Formula, Space group, Case, Functional, Remark, Result, experimental value
marcasite iron ditelluride, #58, -, DFT (r2SCAN), -, centroid of the Fe-projected phonon DOS 241 cm⁻¹; centroid of the Te-projected phonon DOS 144 cm⁻¹, -
zirconium tungstate, #164, -, GW (G0W0 from r²SCAN), -, theoretical band-gap energy 5.80 eV, ZrW2O8 (P213): band gap 4.0 eV
FeLiSe4O10, #30, -, hybrid DFT (HSE06), -, theoretical band-gap energy 2.93 eV, -
"amorphous ZrAlHfOxNy (Zr:Al:Hf = 48:31:21, O:N = 71:29)", -, -, r²SCAN+rVV10, a learned potential made the glass, mass density (ρ) 5.99 g/cm3, -
BaCF, #12, -, DFT (r2SCAN), without LO-TO splitting, highest phonon wavenumber at q = 0 (without LO–TO splitting) 1906 cm⁻¹, -
UCu2RbBr8, #2, -, r²SCAN+U, -, absolute local spin moment on Cu including SOC 0.28 Bohr magnetons; absolute local spin moment on U including SOC 1.82 Bohr magnetons; total spin magnetic moment with spin-orbit coupling 0.91 μB per formula unit, -
ordered Hg0.5Cd0.5S, #160, n-type conduction, HSE06 + spin-orbit coupling, -, Seebeck coefficient at 600 K and a carrier concentration of 1e+18 cm⁻³ -307 μV K⁻¹; Seebeck coefficient at 600 K and a carrier concentration of 1e+19 cm⁻³ -135 μV K⁻¹; Seebeck coefficient at 600 K and a carrier concentration of 1e+20 cm⁻³ -43 μV K⁻¹, -
BaCaLaSbO6, P-1, -, DFT (r2SCAN), -, electron effective mass at 5° from [1−10] 0.62 m_0; m_e* at 5° from the ab-plane normal 0.75 m_0; electron effective mass along [110] 0.79 m_0, -
InPd11Ni4, #139, "u: 7.0, double counting: fixed, kelvin: 600", "PBEsol+DMFT at 600 K with U = 7 eV and a fixed double counting, paramagnetic", -, "E_g (DMFT, paramagnetic) 0.0 eV; largest persistent on-site moment along one axis in the paramagnetic DMFT solution 0.70 Bohr magnetons; largest DMFT instantaneous on-site magnetic moment (z component) 1.07 Bohr magnetons", -
amorphous As5Ge12Se83, -, -, r²SCAN with HSE06's shift, "a learned potential made the glass; this method failed a lab check: Tauc gap, between like materials", theoretical E_Tauc 1.595 eV, -
PdZn2Rb3F9, #164, -, DFT (r2SCAN), -, Weiss temperature θ_W -72 K, -
RuFeTe4, #10, T/K = 300, DFT (r2SCAN), -, frequency at 50% cumulative lattice thermal conductivity 71 cm⁻¹; frequency at 90% cumulative lattice thermal conductivity 140 cm⁻¹, -